DFT results

Formula  Symmetry  System  Functional  Remark  Result  measured
rock salt scandium mononitride  -  -  HSE06+SOC  -  undoped Seebeck coefficient with scattering by density of states (600 K) -362 μV/K; undoped Seebeck coefficient with scattering by density of states (900 K) -264 μV/K  -
CaAl2O4  P21/m  -  G0W0 from r2SCAN  -  calculated excess of the least direct gap over the band gap by G0W0, before the exciton 0.00 eV  -
cubic NdTe(100) on tetragonal AgAlTe2(110)  -  -  r2SCAN+rVV10  this method failed a lab check: work of separation  work of separation 0.74 J/m²  -
Ru2Ca3Ge4  C2/m  -  r²SCAN  -  field gradient Vzz (Ru) -3.68 ×10²¹ V/m²; field gradient's asymmetry (Ru) 0.59; quadrupole coupling size (Ru) 40.9 MHz; highest NQR line (Ru) 11.6 MHz  -
Pb7Tl2  P-31m  -  r²SCAN  -  interband ε2 (3 eV) 13; interband ε2 (5 eV) 1.9  -
SrLaPd4  F-43m  -  r²SCAN  -  colour CIELAB (L*) 77; colour CIELAB (a*) 6; colour CIELAB (b*) 7; colour CIELAB (C*) 9  -
Cs3TmP2O8  P-3m1  -  r²SCAN  -  volume 17.4 Å³ per atom  -
TbCoSi2  Cmcm  -  r²SCAN  -  volume 16.1 Å³ per atom  volume = 16.27 Å³/atom (diffraction)
Fe5Si  P-3m1  (10-10) surface, 6.8 Å film  r²SCAN  doubtful: it includes the strain energy of another functional's geometry  surface energy 2.52 J/m²  -
Ce5NaS8  I-4  -  r²SCAN  -  energy above hull 0.0 meV/atom; cohesive energy 5.51 eV/atom; density 5.02 g/cm³  -
C18H11F  P2_1  -  r2SCAN+rVV10 shifted to the HSE06 gap  -  calculated onset above band gap 0.05 eV; direct absorption at 589 nm 0.00 per μm; efficiency of an ideal solar cell 0.5 μm thick by direct absorption 15.0 %  -
PtCo2Fe  P4/mmm  -  EAM (force field)  -  lowest optical phonon at the zone centre (negative if imaginary) 146.0 cm⁻¹  -
Mg3Bi2 (trimagnesium dibismuthide)  P4_2/nmc  -  r²SCAN  -  formation energy -0.32 eV per atom  Mg3Bi2 (P-3m1): formation enthalpy = -126.8 kJ/mol
InCo2FeC  P4/mmm  -  r²SCAN  -  shear modulus 89.4 GPa; Young's modulus 232 GPa; Poisson ratio 0.30; density 8.71 g/cm³; hydrostatic bulk modulus 190 GPa; universal anisotropy index 0.50  -
Ir5Mo4Nb  P4/mmm  -  r²SCAN  -  field gradient Vzz (Nb) -3.21 ×10²¹ V/m²; field gradient's asymmetry (Nb) 0.00; quadrupole coupling size (Nb) 24.8 MHz; highest NQR line (Nb) 4.14 MHz  -
ZrWGe2  P-6m2  -  r²SCAN  doubtful  density of states within about 0.2 eV of the Fermi level 0.548 states/eV per atom  -